Computed values

| crystal | space group | system | method | remark | static permittivity | experiment |
|---|---|---|---|---|---|---|
| cubic KF (potassium fluoride) | Fm-3m | - | r2SCAN | - | 5.4 | static permittivity = 5.46 (tabulated) |
| KMgSb | P4/nmm | - | r2SCAN and r2SCAN+rVV10 | - | 10.8 | - |
| monoclinic Ca3WO6 (tricalcium tungstate) | P21/c | - | HSE06 | - | 26.4 | static permittivity = 15.3 (polycrystal, microwave dielectric measurement) |
| tetragonal Na2NbO4Tl | I-42m | - | GAM | - | 25.6 | - |
| monoclinic CaIn2Mg2N4 | Cm | - | PBEsol | doubtful | 27.9 | - |
| tetragonal AlLaLi2O4 | I-42m | +1.6% equibiaxial strain in (110) | PBEsol | - | 15.0 | - |
| monoclinic B3O6Sc | C2 | - | r2SCAN | - | 6.9 | - |
| tetragonal AgAl5Se8 | P-42m | - | r2SCAN and r2SCAN+rVV10 | - | 8.1 | - |
| MgIn2Se4 | I-42m | - | GAM | doubtful | 10.6 | - |
| hexagonal F2Nd2OSe | P63/m | - | r2SCAN | - | 13.2 | - |
| orthorhombic S3SbSc | Pnma | - | r2SCAN+rVV10 | - | 25.6 | - |
| trigonal B6PSb5 | P31m | [11-20]–[0001] shear strain: +1.5% | PBEsol | doubtful | 11.8 | - |
| orthorhombic MnNa5O4 | Pmn21 | - | r2SCAN+U and HSE06 | - | 8.7 | - |
| MgZrIrGa | F-43m | - | PBEsol | doubtful | 36.1 | - |
| orthorhombic Cd3MgSeTe3 | Pmm2 | +2% [010] uniaxial strain, lateral dimensions fixed | PBEsol | doubtful | 11.0 | - |
| tetragonal AlHO3Sr2 | I4mm | +1.5% equibiaxial strain in (110) | PBEsol | - | 12.8 | - |
| monoclinic BrClHNa | Cm | (100) biaxial strain, ε∥ = +1.5%, ε⊥ = 0 | r2SCAN+D3(BJ) | - | 7.0 | - |
| LaP5 | P21/m | - | r2SCAN | - | 14.7 | - |
| rhombohedral Al2Mg3O6 | R3m | - | r2SCAN | - | 9.7 | - |
| raspite (PWO) | - | - | r2SCAN | - | 22.9 | PbWO4 (I41/a): static permittivity = 21.4 (ceramic, microwave frequency) |
| monoclinic Fe3O8Si2 | P21/c | - | r2SCAN+U and HSE06 | - | 10.9 | - |
| monoclinic NbO5Sb | C2/c | - | r2SCAN | - | 26.6 | - |
| Ag2CdSiS4 | Pmn21 | - | r2SCAN | - | 8.8 | - |
| cubic MgSe4Zn3 | P-43m | - | r2SCAN | - | 8.8 | - |
| hexagonal Br3RbV | P63/mmc | - | r2SCAN+U+rVV10 and HSE06 | - | 7.5 | - |
| orthorhombic AgCrS3Sn | Cmcm | - | r2SCAN and PBEsol+U | - | 22.1 | - |
| orthorhombic Ca2Sb2Zn | Cmc21 | - | r2SCAN and r2SCAN+rVV10 | - | 18.5 | - |
| rhombohedral Cl2CuK | R-3m | (0001) biaxial strain, ε∥ = +2%, ε⊥ = 0 | r2SCAN | - | 3.4 | - |
| RaSrSTe | R3m | +1% uniaxial strain along [0001] | r2SCAN | - | 12.1 | - |
| tetragonal CrLu2O6 | I-42m | [110]–[001] shear strain: +3% | r2SCAN | - | 12.3 | - |
| rhombohedral FeNi2O6Sb | R3 | - | r2SCAN+U and HSE06 | - | 12.6 | - |
| rhombohedral Rb4SSe | R-3m | - | PBEsol | - | 6.3 | - |